Simulation summary

1. L12 Cu₃Au (Pm3̄m, no. 221): DFT (PBEsol) isotropic shear modulus 56.4 GPa, isotropic Young's modulus 152 GPa, isotropic Poisson's ratio 0.352, elastic constant C11 215 GPa, elastic constant C12 149 GPa, elastic constant C13 149 GPa; vs experiment: C11 187 GPa (L1_2, single crystal, 298 K), C12 138.3 GPa (fcc, single crystal, ordered); Cu3Au (fcc, Fm-3m): Young's modulus 114.74 GPa (polycrystal)
2. cubic dimagnesium silicide: hybrid DFT (HSE06) isotropic shear modulus 49.9 GPa, isotropic Young's modulus 116 GPa, isotropic Poisson's ratio 0.165, elastic constant C11 126 GPa, elastic constant C12 23.7 GPa, elastic constant C13 23.7 GPa; vs experiment: shear modulus 47.6 GPa (single crystal, isotropic average of measured single-crystal elastic constants), Young's modulus 120 GPa (antifluorite), Poisson's ratio 0.18, C11 121 GPa, C12 22 GPa
3. NASICON-type RbTi₂(PO₄)₃: revPBE isotropic shear modulus 55.3 GPa, isotropic Young's modulus 142 GPa, isotropic Poisson's ratio 0.281, elastic constant C11 157 GPa, elastic constant C12 61.1 GPa, elastic constant C13 87.3 GPa